| Formula | Space group | System | Functional | Result | observed |
|---|---|---|---|---|---|
| ordered Ga0.75Al0.25Sb | Cm | +1.2% equibiaxial strain in (001) | PBEsol+D3(BJ) | E_strain 2.512 meV/atom; ⟨σ_∥⟩ (tension positive) 1.161 GPa | - |
| LiSrBi | Pnma | - | r²SCAN | volume 29.0 Å^3/atom | - |
| PbRu(CN)4 | P2_1 | - | r²SCAN+rVV10 | magnetization M 0.00 μB/atom | - |
| SrCu4Sn2 (100) surface | I4/mcm | - | PBE | work function φ 3.04 eV | - |
| CdCl2 | R-3m | two-dimensional structure, 1-layer-thick film | rev-vdW-DF2 | cleavage energy E_cl 0.19 J/m² | - |
| ordered AlSb0.75As0.25 | R3m | - | PBE | lowest Γ-point phonon frequency excluding acoustic modes (imaginary reported as negative) 44.27 cm^-1 | - |
| SrMoO4 | I4_1/amd | - | PBE | D_calc 3.97 g cm⁻³; energy above the lowest-energy combination of other phases 9 meV/atom; cohesive energy of the solid 5.97 eV per atom | SrMoO4 (scheelite, I41/a): density = 4.662 g/cm³ |
| Hf2CoCu | Fm-3m | - | r²SCAN | volume 16.3 Å^3/atom | - |
| NiGa2Se4 | I4/m | - | r²SCAN+rVV10 | volume 22.7 Å^3/atom | - |
| Li3Sc(BO3)2 | P2_1/c | - | the RPA on the volume (on PBEsol's orbitals) | RPA equilibrium volume 9.59 Å^3/atom | volume = 9.69 Å³/atom (293 K, diffraction) |
| TiVSi4 | F222 | - | PBE | volume 13.5 Å^3/atom | - |
| fluorite-type LaH2 | - | - | PBEsol | volume 14.6 Å^3/atom | volume = 15.00 Å³/atom (diffraction) |